1. cubic ReO$_3$, (001) in-plane biaxial strain of +2.4%: GGA-PBE (remark: doubtful) density of states within about 0.2 eV of the Fermi level 0.231 states/eV per atom
2. WN (P6$_3$/mmc): SCAN density of states within about 0.2 eV of the Fermi level 0.638 states/eV per atom, mean Fermi velocity 4.476 10⁵ m/s
3. W$_2$TaMo (P4/mmm): DFT-LDA density of states within about 0.2 eV of the Fermi level 0.393 states/eV per atom, mean Fermi velocity 7.886 10⁵ m/s
4. NiSi (Pnma), constrained to the PtSi lattice: DFT-LDA density of states within about 0.2 eV of the Fermi level 0.328 states/eV per atom
5. NbHfN$_2$ (P4/mmm): GGA-PBEsol density of states within about 0.2 eV of the Fermi level 0.424 states/eV per atom, shear modulus (Hill average) 162.5 GPa, Young's modulus (Hill average) 415.0 GPa, elastic constant C11 518.3 GPa, elastic constant C12 291.8 GPa, elastic constant C13 125.0 GPa
6. VWC$_2$ (Pmm2): GGA-PBE density of states within about 0.2 eV of the Fermi level 0.729 states/eV per atom, mean Fermi velocity 2.939 10⁵ m/s
7. (010) NiPtSi$_2$ surface (Pmc2$_1$), 17.6 Å thick film: r²SCAN density of states within about 0.2 eV of the Fermi level 0.416 states/eV per atom
8. Zn$_5$La (P6/mmm): GGA-PBEsol density of states within about 0.2 eV of the Fermi level 0.404 states/eV per atom
9. rock-salt ScSb: GGA-PBEsol density of states within about 0.2 eV of the Fermi level 0.185 states/eV per atom, mean Fermi velocity 6.922 10⁵ m/s, shear modulus (Hill average) 38.20 GPa, Young's modulus (Hill average) 97.40 GPa, elastic constant C11 169.6 GPa, elastic constant C12 23.31 GPa
10. B2 AlRu, (001) in-plane biaxial strain of -1%: GGA-PBEsol density of states within about 0.2 eV of the Fermi level 0.758 states/eV per atom, mean Fermi velocity 5.756 10⁵ m/s, Drude plasma energy (mean over directions) 7.942 eV, Drude plasma energy (in the basal plane) 7.941 eV, Drude plasma energy (along c) 7.945 eV, resistivity times mean free path, ρλ (mean over directions) 5.507 10⁻¹⁶ Ω m²
11. NaTl-type CdLi (Fd$\bar{3}$m): PBE+D3(BJ) density of states within about 0.2 eV of the Fermi level 0.320 states/eV per atom, mean Fermi velocity 10.53 10⁵ m/s
12. V (Im-3m), at 3 GPa: r²SCAN density of states within about 0.2 eV of the Fermi level 1.696 states/eV per atom, mean Fermi velocity 4.102 10⁵ m/s
13. D022 Al$_3$V: GGA-PBEsol density of states within about 0.2 eV of the Fermi level 0.206 states/eV per atom, mean Fermi velocity 2.156 10⁵ m/s, shear modulus (Hill average) 104.8 GPa, Young's modulus (Hill average) 246.7 GPa, elastic constant C11 236.1 GPa, elastic constant C12 100.8 GPa
14. V$_2$ZrC$_3$ (I4/mmm): GGA-PBE density of states within about 0.2 eV of the Fermi level 0.557 states/eV per atom
15. rutile-type RuO$_2$, [001] axis strained by +1%, remaining dimensions unchanged: r²SCAN density of states within about 0.2 eV of the Fermi level 0.479 states/eV per atom, Drude plasma energy (mean over directions) 3.336 eV, Drude plasma energy (in the basal plane) 3.404 eV, Drude plasma energy (along c) 3.198 eV, resistivity times mean free path, ρλ (mean over directions) 15.01 10⁻¹⁶ Ω m², resistivity times mean free path, ρλ (in the basal plane) 14.41 10⁻¹⁶ Ω m² [experimental value: RuO2 (P42/mnm): plasma energy = 3.16 eV (in the basal plane, for light polarised along a, at 10 K and at room temperature, from optical reflectivity, on a single crystal); unstrained RuO2 (P42/mnm): plasma energy = 5.22 eV (Drude term of Drude-Lorentz fit, bulk)]
16. (001) rock-salt YAs surface (Fm$\bar{3}$m), 14.6 Å thick film: GGA-PBEsol density of states within about 0.2 eV of the Fermi level 0.106 states/eV per atom
17. ZrVC2 (P4/mmm): DFT-LDA density of states within about 0.2 eV of the Fermi level 0.462 states/eV per atom, mean Fermi velocity 4.044 10⁵ m/s
18. face-centered cubic Pd, at 6 GPa: r²SCAN density of states within about 0.2 eV of the Fermi level 1.994 states/eV per atom, mean Fermi velocity 2.989 10⁵ m/s, Drude plasma energy (mean over directions) 7.513 eV, resistivity times mean free path, ρλ (mean over directions) 4.352 10⁻¹⁶ Ω m² [experimental value: Pd (Fm-3m) at ambient pressure: plasma energy = 5.67 eV (from infrared Drude fit, optical)]
19. NbZrCN (P3m1), constrained to the VNbCN lattice: GGA-PBEsol density of states within about 0.2 eV of the Fermi level 0.205 states/eV per atom, mean Fermi velocity 5.599 10⁵ m/s, Drude plasma energy (mean over directions) 4.516 eV, Drude plasma energy (in the basal plane) 3.969 eV, Drude plasma energy (along c) 5.449 eV, resistivity times mean free path, ρλ (mean over directions) 15.81 10⁻¹⁶ Ω m²
20. ZrVWC2 (R3m): GGA-PBEsol density of states within about 0.2 eV of the Fermi level 0.331 states/eV per atom, shear modulus (Hill average) 140.9 GPa, Young's modulus (Hill average) 354.4 GPa, elastic constant C11 440.5 GPa, elastic constant C12 104.5 GPa, elastic constant C13 163.1 GPa
21. B20 GaPd: DFT-LDA density of states within about 0.2 eV of the Fermi level 0.270 states/eV per atom
22. WMoB (P3m1): PW91 density of states within about 0.2 eV of the Fermi level 0.404 states/eV per atom, mean Fermi velocity 5.744 10⁵ m/s
23. ZrSb (Fm$\bar{3}$m): DFT-LDA density of states within about 0.2 eV of the Fermi level 0.624 states/eV per atom, mean Fermi velocity 6.136 10⁵ m/s
24. body-centered tetragonal In, [100] axis strained by +2.4%, remaining dimensions unchanged: GGA-PBEsol density of states within about 0.2 eV of the Fermi level 0.452 states/eV per atom, mean Fermi velocity 14.78 10⁵ m/s, Drude plasma energy (mean over directions) 10.56 eV, resistivity times mean free path, ρλ (mean over directions) 7.004 10⁻¹⁶ Ω m², uniaxial stress, positive in tension 1.025 GPa [experimental value: unstrained In (I4/mmm): plasma energy = 10.9 eV (unrestricted Drude plus two-Lorentz fit)]
25. rock-salt ZrC (Fm$\bar{3}$m), shear strain of +1.12% between the [110] and [001] directions: r²SCAN density of states within about 0.2 eV of the Fermi level 0.133 states/eV per atom, Drude plasma energy (mean over directions) 3.250 eV, resistivity times mean free path, ρλ (mean over directions) 31.72 10⁻¹⁶ Ω m², energy relative to the unstrained cell 0.846 meV/atom, shear stress 1.855 GPa
26. ε-Ti2N (P42/mnm), (100) surface, 7.4 Å film: WC density of states within about 0.2 eV of the Fermi level 1.217 states/eV per atom
27. fcc Al, (111) in-plane biaxial strain of +0.8%: AM05 density of states within about 0.2 eV of the Fermi level 0.391 states/eV per atom, mean Fermi velocity 14.82 10⁵ m/s, Drude plasma energy (mean over directions) 12.44 eV, Drude plasma energy (in the basal plane) 12.48 eV, Drude plasma energy (along c) 12.35 eV, resistivity times mean free path, ρλ (mean over directions) 5.013 10⁻¹⁶ Ω m² [experimental value: unstrained Al (Fm-3m): plasma energy = 12.5 eV (Drude fit to optical data), plasma energy = 15.2 eV (from fit of measured dielectric function to free-electron model, optical), plasma energy = 15.3 eV (Drude fit to optical data), product of resistivity and mean free path = 7.6 10⁻¹⁶ Ω m² (single crystal, by Fuchs' model, residual resistivity against thickness)]
28. MoTiC (P3m1): r²SCAN density of states within about 0.2 eV of the Fermi level 0.455 states/eV per atom, mean Fermi velocity 2.019 10⁵ m/s, Drude plasma energy (mean over directions) 1.706 eV, Drude plasma energy (in the basal plane) 1.611 eV, Drude plasma energy (along c) 1.880 eV, resistivity times mean free path, ρλ (mean over directions) 33.22 10⁻¹⁶ Ω m²
29. hexagonal close-packed Lu, at 1 GPa: LAK density of states within about 0.2 eV of the Fermi level 1.493 states/eV per atom, mean Fermi velocity 3.401 10⁵ m/s
30. Mo$_2$NbW (P2/m): GGA-PBE density of states within about 0.2 eV of the Fermi level 0.469 states/eV per atom, mean Fermi velocity 7.329 10⁵ m/s
31. LuH$_2$ (Fm$\bar{3}$m), constrained to the ScH$_2$ lattice: GGA-PBE density of states within about 0.2 eV of the Fermi level 0.175 states/eV per atom, mean Fermi velocity 7.584 10⁵ m/s
32. B2 ZnCu, (111) in-plane biaxial strain of +2%: GGA-PBEsol density of states within about 0.2 eV of the Fermi level 0.248 states/eV per atom, mean Fermi velocity 12.89 10⁵ m/s, Drude plasma energy (mean over directions) 9.681 eV, Drude plasma energy (in the basal plane) 9.659 eV, Drude plasma energy (along c) 9.724 eV, resistivity times mean free path, ρλ (mean over directions) 7.111 10⁻¹⁶ Ω m²